Simulation summary

Formula	Symmetry	System	Functional	Remark	Result	experimental value
P-3m1 BaMg2Bi2(0001) on P213 ZrOS(100)	-	-	r2SCAN+rVV10	-	work of separation 1.61 J/m²; shortest distance across 1.94 Å; interface dipole 0.67 eV	-
MgSc$_2$S$_3$	C2/m	-	DFT (r2SCAN)	-	density 3.29 g/cm³; energy above competing phases 75 meV/atom; cohesive energy 5.00 eV/atom; states at Fermi level 0.44 per eV per atom	-
ordered LaNiSnSi$_{0.5}$Ge$_{0.5}$	Amm2	1 + 1 superlattice	PET-OMat-S (machine-learned potential)	-	bulk modulus 81 GPa	-
Ba$_2$Pd$_4$AgBi$_3$	P-4m2	-	r2SCAN+rVV10	-	unscreened plasma energy of free electrons 3.72 eV; least unscreened plasma energy over polarisations 2.48 eV; lowest plasmon 10.80 eV; plasmonic quality −ε1/ε2 at 633 nm 0.19; sunlight absorbed by an opaque piece 47 %; daylight through a 10 nm film 42 %	-
CeNi$_4$B	P6/mmm	V$_\text{Ni}^{×}$ (6-fold site), 36-atom cell, from the pure elements	DFT-PBEsol	-	formation energy 1.4 eV	-
ScIn$_3$S$_6$	I4$_1$/amd	-	r2SCAN+rVV10	-	formation energy -1.1 eV per atom	-
La$_2$MoO$_6$	C2/c	-	DFT (r2SCAN)	-	formation energy -3.2 eV per atom	-
high-temperature hexagonal barium aluminate	-	+3% uniaxial strain along [0001]	DFT-PBEsol	-	lowest optical phonon at the zone centre (negative if imaginary) 58.70 cm⁻¹	-
Na3Pu2TiS6	C2/m	-	DFT (r2SCAN)	-	nearest neighbours (Ti–S) 2.56 Å; nearest neighbours (Pu–S) 2.77 Å; nearest neighbours (Na–S) 2.85 Å	-
NaCoZr$_2$F$_{11}$	C2/m	-	r2SCAN+U	-	electron effective mass 23.00 electron masses	-
Hf3Ni12Ga	P4/mmm	-	DFT (r2SCAN)	-	plasma frequency 2.12 eV; rms Fermi velocity 2.25 ×10⁵ m/s; resistivity times mean free path 36.0 ×10⁻¹⁶ Ω m²; lowest plasma frequency 1.78 eV; highest plasma frequency 2.27 eV; resistivity times mean free path along best axis 30.4 ×10⁻¹⁶ Ω m²	-
Sr$_2$CuN	Cmcm	-	DFT (r2SCAN)	-	mean Bader charge (Sr) 1.35 e; mean Bader charge (Cu) -0.76 e; mean Bader charge (N) -1.95 e	-
Na2MnP2O7	P-1	-	r2SCAN+U	-	energy above hull 3 meV/atom; density 3.15 g/cm³	-
CuZn$_2$Ga	Cmcm	-	DFT (r2SCAN)	-	permittivity at 633 nm (ε1) -8.6; permittivity at 633 nm (ε2) 52	-
ICl3	P-1	at 1 GPa	rev-vdW-DF2	-	volume 28 Å³ per atom	ICl3 (P-1) at ambient pressure: volume 29.24 Å³/atom (123 K, diffraction)
AgIrBr6	C2/m	-	r2SCAN+rVV10	-	width of hyperbolic range 0.46 eV; mean interband ε2 from 800 to 2500 nm 7.5	-
YBS3	P21/c	-	DFT (r2SCAN)	-	elastic constant (C11) 80.4 GPa; elastic constant (C12) 47.3 GPa; elastic constant (C13) 43.1 GPa; elastic constant (C22) 100 GPa; elastic constant (C23) 45.9 GPa; elastic constant (C33) 95.6 GPa	-
cubic boron phosphide (110) grown on cubic carbon (110)	-	-	r2SCAN+rVV10	-	shortest distance across 1.61 Å; interface dipole -0.235 eV	-
Ni$_7$InSb$_2$	I4/mmm	-	DFT (r2SCAN)	-	states at the Fermi level 0.47 per eV per atom	-
ordered Hg$_{0.75}$Cd$_{0.25}$Cl$_2$	R-3m	-	r2SCAN+rVV10	-	computed band gap 2.6 eV	-
VO(PO4)	P4/nmm	-	hybrid DFT (HSE06)	-	computed layer band gap 3.30 eV	-
CuPt-ordered In$_{0.5}$Ga$_{0.5}$P	R3m	P$_\text{Ga}$	r2SCAN with HSE06 band edges	-	unpaired electrons (charge +2) 0.00; unpaired electrons (charge +1) 1; unpaired electrons (charge 0) 0.00	-
Ge$_2$Si	I4$_1$/amd	-	DFT-PBEsol	-	volume 22 Å³ per atom	-
CeRh2P2	P4/nmm	(100) surface, ending in CeRh2P2 over CeRh2P2	DFT (r2SCAN)	-	outer atoms move out from slab middle (Ce) -0.06 Å	-
ZnBeSe2	I-42d	-	DFT (r2SCAN)	-	formation energy -0.9 eV per atom	-
a-O-Al (40 at.% Al, balance O)	-	Si$_\text{O}$, mean over sites	hybrid DFT (HSE06)	this method failed its lab check; a learned potential made the glass	transition level above valence band (-1/-2) 4.45 eV; transition level below conduction band (-1/-2) 1.01 eV; transition level above valence band (+2/0) 3.68 eV; transition level below conduction band (+2/0) 1.78 eV; transition level above valence band (0/-2) 4.78 eV; transition level below conduction band (0/-2) 0.68 eV	-
BaMgSn	P6$_3$/mmc	-	DFT (r2SCAN)	-	energy above hull 66 meV/atom; cohesive energy 2.97 eV/atom; density 4.43 g/cm³; formation energy with spin-orbit coupling -0.635 eV/atom	-
Ca$_2$Al$_7$	R-3m	-	DFT (r2SCAN)	-	bulk modulus 65 GPa	-
As$_2$SeS$_2$	P2$_1$/c	V$_\text{As}$, site 4e at 0.29 0.67 0.98	hybrid DFT (HSE06)	-	transition level above valence band (+1/-1) 0.90 eV; transition level below conduction band (+1/-1) 0.89 eV; transition level above valence band (-1/-3) 1.71 eV; transition level below conduction band (-1/-3) 0.08 eV	-
NbOICl$_2$	C2	-	r2SCAN+rVV10	-	electron effective mass 6.90 electron masses	-
ScCuIn$_2$	I4/mmm	(116)-oriented surface	r2SCAN+rVV10	-	work function 4.2 eV	-
TaAu	P4/mmm	(110)-oriented surface, 12.2 Å film	hybrid DFT (HSE06)	-	computed band gap 0.0 eV	-